formula; space group; experimental value; functional; remark; result
manganese titanium nitride MnTi5N6; C2/m; -; r²SCAN; -; "E_above_hull 23 meV/atom; energy of cohesion 6.31 eV per atom; Fermi-level density of states 0.39 per eV per atom; Sommerfeld parameter γ from the bare DOS at EF 11.0 mJ/(mol K²); density ρ 5.47 g/cm³"
Fe3Pt; Pm-3n; -; r²SCAN; -; "E_above_hull 0.0 meV/atom; energy of cohesion 5.13 eV per atom; Fermi-level density of states 0.51 per eV per atom; Sommerfeld parameter γ from the bare DOS at EF 4.84 mJ/(mol K²); density ρ 11.42 g/cm³; formation energy per atom including spin-orbit coupling -0.206 eV per atom"
Cs4KPb3F12; Im-3m; -; r²SCAN; -; "E_above_hull 36 meV/atom; energy of cohesion 3.82 eV per atom; Fermi-level density of states 0.27 per eV per atom; Sommerfeld parameter γ from the bare DOS at EF 12.8 mJ/(mol K²); density ρ 5.38 g/cm³; formation energy per atom including spin-orbit coupling -2.638 eV per atom"
half-Heusler ScPtBi; -; -; GGA-PBEsol; -; "minimum optical phonon frequency ω_min at the Γ point (imaginary modes negative) 136.0 1/cm; direction-averaged CLTE at 300 K 9.397 ppm/K; Grüneisen parameter at 300 K 1.756; isobaric heat capacity at 300 K 72.75 J/(mol K); entropy at 298.15 K 114.78 J/(mol K)"
Ni2RhPt; I-4m2; -; r²SCAN; -; "E_above_hull 20 meV/atom; energy of cohesion 5.16 eV per atom; Fermi-level density of states 0.89 per eV per atom; Sommerfeld parameter γ from the bare DOS at EF 8.36 mJ/(mol K²); density ρ 13.49 g/cm³; formation energy per atom including spin-orbit coupling -0.057 eV per atom"
intermetallic BaAu2Zn2In; P-3m1; -; r²SCAN; -; "E_above_hull 70 meV/atom; energy of cohesion 2.84 eV per atom; Fermi-level density of states 0.41 per eV per atom; Sommerfeld parameter γ from the bare DOS at EF 5.82 mJ/(mol K²); density ρ 9.33 g/cm³; formation energy per atom including spin-orbit coupling -0.474 eV per atom"
intermetallic Sc2MnPd9; P4/mmm; -; r²SCAN; -; "E_above_hull 8 meV/atom; energy of cohesion 4.71 eV per atom; Fermi-level density of states 0.77 per eV per atom; Sommerfeld parameter γ from the bare DOS at EF 21.7 mJ/(mol K²); density ρ 9.89 g/cm³"
intermetallic Ca2PdAu3Ga4; P-4m2; -; r²SCAN; -; "E_above_hull 13 meV/atom; energy of cohesion 3.64 eV per atom; Fermi-level density of states 0.40 per eV per atom; Sommerfeld parameter γ from the bare DOS at EF 9.4 mJ/(mol K²); density ρ 8.86 g/cm³; formation energy per atom including spin-orbit coupling -0.671 eV per atom"
sodium thallium uranium sulfide NaTlUS3; P21/m; -; r²SCAN+rVV10; -; "E_above_hull 41 meV/atom; energy of cohesion 4.50 eV per atom; Fermi-level density of states 0.33 per eV per atom; Sommerfeld parameter γ from the bare DOS at EF 4.62 mJ/(mol K²); density ρ 6.20 g/cm³; formation energy per atom including spin-orbit coupling -1.363 eV per atom"
Ba2MnTeO6; Fm-3m; -; r²SCAN+U; -; "Cv (T = 50 K) 42 J/(mol K); Cv (T = 100 K) 102 J/(mol K); Cv (T = 200 K) 171 J/(mol K); Cv (T = 298 K) 204 J/(mol K); Cv (T = 600 K) 236 J/(mol K); Cv (T = 1000 K) 244 J/(mol K)"
intermetallic YMg2Ir; Pnma; -; r²SCAN; -; "E_above_hull 20 meV/atom; energy of cohesion 4.18 eV per atom; Fermi-level density of states 0.61 per eV per atom; Sommerfeld parameter γ from the bare DOS at EF 5.72 mJ/(mol K²); density ρ 6.42 g/cm³; formation energy per atom including spin-orbit coupling -0.503 eV per atom"
barium plutonium ruthenium oxide Ba4PuRu3O12; R-3m; -; r²SCAN+U; -; "E_above_hull 2 meV/atom; Fermi-level density of states 0.14 per eV per atom; Sommerfeld parameter γ from the bare DOS at EF 6.4 mJ/(mol K²); density ρ 7.33 g/cm³; density of states at the Fermi energy including spin-orbit interaction 0.16 per eV per atom"
SrCu2BS4; I-42m; -; r²SCAN; -; "E_above_hull 25 meV/atom; energy of cohesion 4.35 eV per atom; Fermi-level density of states 0.45 per eV per atom; Sommerfeld parameter γ from the bare DOS at EF 8.40 mJ/(mol K²); density ρ 4.19 g/cm³"
HfZrTiPd4P4; Pm; -; r²SCAN; -; "E_above_hull 21 meV/atom; energy of cohesion 5.24 eV per atom; Fermi-level density of states 0.12 per eV per atom; Sommerfeld parameter γ from the bare DOS at EF 3.0 mJ/(mol K²); density ρ 8.08 g/cm³; formation energy per atom including spin-orbit coupling -0.989 eV per atom"
VCrMnGe; F-43m; -; PBEsol+DMFT; -; electronic specific heat coefficient 19.176 mJ/(mol K²)
Ca3Pd8Au; R3m; -; r²SCAN; -; "E_above_hull 20 meV/atom; energy of cohesion 4.12 eV per atom; Fermi-level density of states 0.59 per eV per atom; Sommerfeld parameter γ from the bare DOS at EF 16.8 mJ/(mol K²); density ρ 8.90 g/cm³; formation energy per atom including spin-orbit coupling -0.571 eV per atom"
intermetallic PdAu4; C2/m; -; r²SCAN; -; "E_above_hull 18 meV/atom; energy of cohesion 3.61 eV per atom; Fermi-level density of states 0.27 per eV per atom; Sommerfeld parameter γ from the bare DOS at EF 3.25 mJ/(mol K²); density ρ 17.35 g/cm³; formation energy per atom including spin-orbit coupling -0.061 eV per atom"
melt-quenched amorphous Ge–Te–Se (8 at.% Ge, 20 at.% Te and 72 at.% Se); -; -; r²SCAN+rVV10; a learned potential made the glass; "phonon entropy Sph (T = 300 K) 5.41 k_B per atom; ZPE 23.3 meV/atom"
cesium cerium cobalt selenide CsCeCoSe3; Cmcm; -; r²SCAN+rVV10; -; "E_above_hull 0.0 meV/atom; energy of cohesion 4.49 eV per atom; Fermi-level density of states 0.41 per eV per atom; Sommerfeld parameter γ from the bare DOS at EF 5.82 mJ/(mol K²); density ρ 5.17 g/cm³"
intermetallic MgRh; C2/m; -; r²SCAN; -; "E_above_hull 52 meV/atom; energy of cohesion 3.99 eV per atom; Fermi-level density of states 0.34 per eV per atom; Sommerfeld parameter γ from the bare DOS at EF 1.62 mJ/(mol K²); density ρ 6.93 g/cm³"
Ti2Ni2GeSb; I-42d; -; r²SCAN; -; "vibrational contribution to the entropy at 50 K 9.6 J/(mol K); vibrational contribution to the entropy at 100 K 46.2 J/(mol K); vibrational contribution to the entropy at 200 K 120.0 J/(mol K); vibrational contribution to the entropy at 298 K 172.8 J/(mol K); vibrational contribution to the entropy at 600 K 273.6 J/(mol K); vibrational contribution to the entropy at 1000 K 348.6 J/(mol K)"
magnesium metasilicate (MgSiO3); R32; "MgSiO3 (Pbca): linear thermal expansion coefficient 13 10⁻⁶/K (along c, 293 to 1094 K, powder X-ray diffraction); MgSiO3 (enstatite, Pbca): linear thermal expansion coefficient 9 10⁻⁶/K (293 to 673 K), Grüneisen parameter 1.23 (300 K), heat capacity 82.1 J/(mol K) (298 K); MgSiO3 (phase not stated): linear thermal expansion coefficient 10.8 10⁻⁶/K (298 to 1273 K, mean)"; r²SCAN; -; "minimum optical phonon frequency ω_min at the Γ point (imaginary modes negative) 235.7 1/cm; direction-averaged CLTE at 300 K 6.088 ppm/K; CTE perpendicular to c at 300 K 6.531 ppm/K; linear thermal expansivity along c at 300 K 5.202 ppm/K; Grüneisen parameter at 300 K 1.384; isobaric heat capacity at 300 K 78.95 J/(mol K)"
strontium nickel arsenide SrNi6As2; P4/mmm; -; r²SCAN; -; "E_above_hull 93 meV/atom; energy of cohesion 4.27 eV per atom; Fermi-level density of states 0.77 per eV per atom; Sommerfeld parameter γ from the bare DOS at EF 16.20 mJ/(mol K²); density ρ 7.28 g/cm³"
scandium cobalt silicide ScCoSi2; Pnma; -; r²SCAN; -; "E_above_hull 49 meV/atom; energy of cohesion 5.20 eV per atom; Fermi-level density of states 0.20 per eV per atom; Sommerfeld parameter γ from the bare DOS at EF 1.92 mJ/(mol K²); density ρ 4.81 g/cm³"
Be2ScSbO6; R-3; -; r²SCAN, quasi-harmonic to first order, at constant pressure, with the electrons' part, if any; -; constant-pressure heat capacity Cp at 300 K computed with the r2SCAN functional 165 J/(mol K)
Ca3Si2; P4/mbm; -; r²SCAN; -; "E_above_hull 81 meV/atom; energy of cohesion 3.61 eV per atom; Fermi-level density of states 0.50 per eV per atom; Sommerfeld parameter γ from the bare DOS at EF 5.90 mJ/(mol K²); density ρ 2.23 g/cm³"
strontium gold nitride Sr12Au5N2; C2/m; -; r²SCAN; -; "E_above_hull 43 meV/atom; energy of cohesion 3.17 eV per atom; Fermi-level density of states 0.39 per eV per atom; Sommerfeld parameter γ from the bare DOS at EF 17.3 mJ/(mol K²); density ρ 5.34 g/cm³; formation energy per atom including spin-orbit coupling -0.635 eV per atom"
calcium nickel germanide Ca4Ni4Ge3; Cmcm; -; r²SCAN; -; "E_above_hull 0.0 meV/atom; energy of cohesion 4.04 eV per atom; Fermi-level density of states 0.42 per eV per atom; Sommerfeld parameter γ from the bare DOS at EF 10.9 mJ/(mol K²); density ρ 4.82 g/cm³"
Ge2SeS; P21/m; -; r²SCAN+rVV10; -; "Cv (T = 50 K) 34.4 J/(mol K); Cv (T = 100 K) 65.6 J/(mol K); Cv (T = 200 K) 88.0 J/(mol K); Cv (T = 298 K) 94.0 J/(mol K); Cv (T = 600 K) 98.4 J/(mol K); Cv (T = 1000 K) 99.2 J/(mol K)"
barium gold phosphide Ba2AuP; Fm-3m; -; GGA-PBEsol; -; "minimum optical phonon frequency ω_min at the Γ point (imaginary modes negative) 64.15 1/cm; direction-averaged CLTE at 300 K 16.38 ppm/K; Grüneisen parameter at 300 K 1.536; isobaric heat capacity at 300 K 100.00 J/(mol K); entropy at 298.15 K 197.20 J/(mol K); linear birefringence (e-ray index minus o-ray index) 0.000"
MgMnAu6; C2/m; -; r²SCAN; -; "E_above_hull 12 meV/atom; energy of cohesion 3.50 eV per atom; Fermi-level density of states 0.30 per eV per atom; Sommerfeld parameter γ from the bare DOS at EF 5.68 mJ/(mol K²); density ρ 15.28 g/cm³; formation energy per atom including spin-orbit coupling -0.321 eV per atom"
rutile VO2; P42/mnm; -; PBEsol+DMFT; -; electronic specific heat coefficient 21.597 mJ/(mol K²)